Computed values

Formula; Space group; System; observed; Theory; Remark; Result
Al3GaIn2Sb6; Pm; -; -; r2SCAN; -; "theoretical largest eigenvalue gap in the neighborhood of the Fermi level 0.737 eV; theoretical highest occupied to lowest unoccupied eigenvalue gap 0.737 eV"
HfS2; R-3m; -; HfS2 (P-3m1): bulk modulus = 31.9 GPa; rev-vdW-DF2; -; K_0 38 GPa
Sr2Pb3SnSe6; C2/m; -; -; r2SCAN+rVV10; -; formation energy -1.2 eV/atom
Cd2OZr3; P4_132; -; -; r2SCAN; -; K_0 128 GPa
Ge2IrSc6; P-62m; -; -; r2SCAN; -; density ρ 5.46 g/cm3
B6La2Rh9; P6/mmm; -; -; r2SCAN; -; "interband contribution to ε_2 at 3 eV 10; interband contribution to ε_2 at 5 eV 9.6"
BaHo2PdO5; P4/mbm; -; volume = 13.84 Å³/atom (diffraction); r2SCAN; -; atomic volume 14 Å3/atom
RbPb2F7; Cmmm; -; -; r2SCAN; -; "electric field gradient V_zz at Rb -3.62 ×10²¹ V/m²; (V_xx − V_yy)/V_zz at the Rb site 0.67; Rb NQCC (absolute value) 11.7 MHz; highest zero-field quadrupole resonance frequency of the Rb nuclei 6.25 MHz; electric field gradient V_zz at Pb 6.13 ×10²¹ V/m²; (V_xx − V_yy)/V_zz at the Pb site 0.50"
orthorhombic silver indium sulfide; -; fluorine substituting for sulfur (F(S)), lattice site 4a (0.09 0.13 0.38), growth environment most favourable for its incorporation; -; r2SCAN with HSE06 band edges; further charges may be stable; "ΔE_f(q = +1) with the Fermi energy at the VBM -0.06 eV; ΔE_f(q = -1) with the Fermi energy at the VBM 2.98 eV"
MnCr2S4 (manganese thiochromite); C2/m; -; -; r2SCAN; -; "hole effective mass along the b axis 0.78 m_0; valence-band hole effective mass at an angle of 19° to c 1.1 m_0; hole effective mass at 19° from the a* axis 1.6 m_0"
Co5TiY4; P4/mmm; -; -; r2SCAN; -; mean imaginary dielectric constant ε₂ due to interband transitions at wavelengths of 800 to 2500 nm 13
Pt4GaAl3; R3; -; -; r2SCAN; -; "Al 3p electron count per atom (filled states) 2.2; occupied Al 3p band centre relative to E_F -4.65 eV"
Ga2MgTe4; I-42m; evaluated at temperature T = 300 K; -; r2SCAN+rVV10; -; "frequency at 50% cumulative lattice thermal conductivity for 100 nm grains 46 1/cm; frequency at 90% cumulative lattice thermal conductivity for 100 nm grains 83 1/cm"
ZrNiAs2; P4/nmm; -; -; r2SCAN; -; "plasma energy ħω_p 4.30 eV; √⟨v_F²⟩ 6.37 ×10⁵ m/s; figure of merit ρ_0λ 18.3 ×10⁻¹⁶ Ω m²; minimum plasma energy ħω_p 2.74 eV; largest intraband plasma frequency 4.90 eV; figure of merit ρλ along the optimal transport axis 14.4 ×10⁻¹⁶ Ω m²"
Se60Ge35As5 glass; -; -; -; r2SCAN+rVV10; "a learned potential made the glass; its conductivities tend to be high"; "minimum thermal conductivity κ_min at 300 K from the Cahill model 0.28 W/mK; Cahill minimum lattice thermal conductivity κ_min at high temperature 0.29 W/mK; longitudinal sound speed c_L 2.33 km s⁻¹; shear sound velocity 1.29 km s⁻¹"
Cs3CmSb2O6; P-3m1; -; -; r2SCAN; -; "shortest Sb–O distance 1.94 Å; Cm–O nearest-neighbor distance 2.37 Å; shortest Cs–O distance 3.17 Å"